Computed values

r2SCAN+U predicts that LiMo3O4(PO4)3 (P-1, #2) has a bulk/shear modulus ratio of 1.76, a longitudinal speed of sound of 5.29 km/s, a transverse acoustic velocity of 3.01 km/s, an average speed of sound of 3.34 km/s, a Debye temperature (ΘD) of 425 K and an amorphous limit of the lattice thermal conductivity of 1.1 W m⁻¹ K⁻¹.
r2SCAN shifted to the HSE06 gap predicts that Y2(SeO3)3 (P-1) has a long-wavelength index of refraction of 1.83, an electronic part of the relative permittivity (εel) of 3.36, a RI at 589 nm of 1.86, a birefringence Δn at long wavelengths of 0.128, a birefringence (λ = 589 nm) of 0.137 and an Abbe no. of 40.
r2SCAN+rVV10 predicts that gamma-germanium monotelluride has a V/N of 26.7 A^3/atom. In experiments on GeTe (Fm-3m), the volume is 27.27 Å³/atom (diffraction).
DFT-r2SCAN predicts that Ca3LaRhO6 (R-3c, #167) (300 K) has a phonon thermal conductivity (κph) of 2.1 W m⁻¹ K⁻¹, an isotope-pure lattice thermal conductivity (LTC) of 2.1 W m⁻¹ K⁻¹, a polycrystalline lattice thermal conductivity (100 nm grain size) of 1.9 W m⁻¹ K⁻¹, a phonon thermal diffusivity Dph of 0.79 mm²/s, a constant-volume heat capacity of 2.61 MJ/(m³ K) and an anharmonic phonon line width in % of frequency (heat-capacity-weighted average) of 3.9.
rev-vdW-DF2 predicts that Ni2CuAuSe8 (C2/m, #12) has a V/N of 19.6 A^3/atom.
r2SCAN+rVV10 with HSE06 band edges gives Cl on S's site in β-GaS (P63/mmc) a zero-phonon transition energy for hole capture by the q = 0 defect of 1.57 eV, a lattice reorganization energy λ (h⁺ capture, initial q = 0) of 0.61 eV, a mean phonon energy of the q → q + 1 hole-capture transition with q = 0 of 21 meV, a Huang–Rhys factor (lower bound) for hole capture in the 0 charge state of 29.0, a classical NMP hole-capture barrier (initial charge state 0) of 0.38 eV and a luminescence peak if a centre of charge 0 captures a hole radiatively of 0.96 eV.
r2SCAN+rVV10 predicts that Ag2ZnSnTe3S (Cm, #8) has a number of electrons in occupied 4d states per Ag atom of 9.9, a mean energy of the filled silver 4d states measured from the Fermi level of -4.08 eV, a number of electrons in occupied 3d states per Zn atom of 10, a mean energy of the filled zinc 3d states measured from the Fermi level of -7.45 eV, a number of electrons in occupied 5s states per Sn atom of 1.4 and a mean energy of the filled tin 5s states measured from the Fermi level of -8.58 eV.
r2SCAN+rVV10 predicts that Mg5NiRh5P (C2/m, #12) (two solute atoms near each other) has a DOS near EF (about ±0.4 eV) of 0.297 states/eV per atom and a pair interaction energy E_int (negative values indicate attraction) of 0.096 eV.
DFT-r2SCAN predicts that Sr2AlZrS5 (Cmc21, #36) has an average volume of strontium atoms by Bader partitioning of 18.4 Å^3, an average volume of aluminum atoms by Bader partitioning of 5.2 Å^3, an average volume of zirconium atoms by Bader partitioning of 14.0 Å^3 and an average volume of sulfur atoms by Bader partitioning of 30.0 Å^3.
DFT-r2SCAN gives SrMg2Ag2Sn2 (R-3m, #166) (remark: metallic, and in good metals electrons carry most of the heat) a bulk/shear modulus ratio of 1.76, a longitudinal speed of sound of 3.85 km/s, a transverse acoustic velocity of 2.19 km/s, an average speed of sound of 2.43 km/s, a Debye temperature (ΘD) of 250 K and an amorphous limit of the lattice thermal conductivity of 0.54 W m⁻¹ K⁻¹.
DFT-r2SCAN predicts that La2Pt4Al3 (Cmce, #64) has a La 5d PDOS at EF (states/eV/La atom) of 0.61, a La 4f PDOS at EF (states/eV/La atom) of 0.073, a Pt 5d PDOS at EF (states/eV/Pt atom) of 0.25 and an Al 3p PDOS at EF (states/eV/Al atom) of 0.41.
GW (G₀W₀@r2SCAN) gives BaSr3Si2 (Pmc21) a calculated min. direct gap of 0.64 eV, a quasi-particle pole strength at the valence band top of 0.69, a Z_CBM of 0.71, a calculated Eg^SOC of 0.64 eV and a calculated Eg^dir (with SOC) of 0.64 eV.
SevenNet-l3i5 (machine-learned potential) gives LaNiSnGe2 (I4mm, #107) a V/N of 21.1 A^3/atom.
DFT-HSE06 gives Rb2Ga2SeTe3 (C2, #5) a heat of formation of -0.85 eV/atom.
DFT-r2SCAN gives Y4N2S (C2/m, #12) a number of electrons per f.u. not assigned to any atom of 0.26.
DFT-r2SCAN predicts that platinum dialuminide (Pnma, #62) has a worst-axis ρ0λ of 15.5 ×10⁻¹⁶ Ω m².
DFT-r2SCAN gives PrIrIn5 (P4/mmm, #123) a density of states at the Fermi level of 0.27 per eV per atom.
phonons at Γ and the response to a field (r2SCAN+rVV10) predicts that In2SbP (I-42d) has a DC dielectric constant specified in the AMSET settings of 15.1 and an effective polar optical phonon energy of 32 meV.
DFT-r2SCAN gives YCo2Al3 (P6/mmm, #191) a density of states at the Fermi level of 0.51 per eV per atom.
DFT-r2SCAN gives copper (P6/mmm, #191) a worst-axis ρ0λ of 7.57 ×10⁻¹⁶ Ω m².
DFT-r2SCAN predicts that the (010) surface of RbSb2(PO4)(SO4)2 (P-1) (ending in half a plane of O over half a plane of O and OS, from the bulk band edges) has a surface EA of 3.06 eV.
HSE06+SOC predicts that electrons in the conduction band of aluminium arsenate (P3121, #152) has a thermopower at 300 K for a doping level of 1e+18 cm⁻³ of -402 μV K⁻¹, a thermopower at 300 K for a doping level of 1e+19 cm⁻³ of -211 μV K⁻¹ and a thermopower at 300 K for a doping level of 1e+20 cm⁻³ of -67 μV K⁻¹.
DFT-r2SCAN predicts that YTiGe (P4/nmm, #129) has a lattice constant a of 4.058 Å, a unit-cell edge length c of 7.653 Å, a density ρ of 5.520 g cm⁻³ and a nearest-neighbor distance averaged over all atoms of 2.823 Å. In experiments on it, a = 4.034, c = 7.6 Å (powder X-ray diffraction).
DFT-r2SCAN predicts that Zr2CoZn (Amm2) has a plasma frequency ωp of 2.56 eV, a root-mean-square Fermi velocity of 2.18 ×10⁵ m/s, an interconnect figure of merit ρλ of 18.2 ×10⁻¹⁶ Ω m², a lowest plasma frequency ωp of 1.95 eV, a largest principal plasma frequency of 3.10 eV and a resistivity × MFP along the best axis of 13.3 ×10⁻¹⁶ Ω m².
Boltzmann equation in PET-MAD, on a structure that the potential relaxed and DFT didn't predicts that cuprous aluminate (P63/mmc, #194) (temperature: 300, grain: 20) has an average lattice thermal conductivity at 300 K for a grain size of 20 nm (BTE, machine-learning potential) of 15.64 W m⁻¹ K⁻¹.
DFT-r2SCAN gives Zr7S12 (P-1, #2) a second-order elastic constant C45 of -0.7 GPa, a second-order elastic constant C46 of -0.1 GPa and a second-order elastic constant C56 of -0.5 GPa.
HSE06 fit to orders, Monte Carlo gives Co3F10 (P21) (couplings: orders-hse06, transition: Néel, kelvin: 300) (remark: classical, and 398 K with the quantum factor) a Néel temperature from HSE06 energy mapping of 271 K.
DFT-r2SCAN gives Y2Ni6B (Fm-3m, #225) a R(450 nm) of 50 %, a R(550 nm) of 57 %, a R(633 nm) of 55 % and a R(650 nm) of 55 %.
r2SCAN+rVV10 predicts that In3ThI7 (Cm, #8) has a heat of formation of -0.86 eV/atom.
DFT-r2SCAN predicts that LaCuZn2 (Cmcm, #63) has a density of states at the Fermi level of 0.42 per eV per atom.
TM predicts that Cd2Pb2SSe2Te (Amm2, #38) has a calculated minimum vertical band gap of 1.144 eV.
DFT-PBEsol gives HfCo3Zn2 (P4/mmm, #123) (lattice fixed to that of VCo3Zn2) a nearest-neighbor distance averaged over all atoms of 2.430 Å and a mean Hf-site bond distance (CN = 8) of 2.530 Å.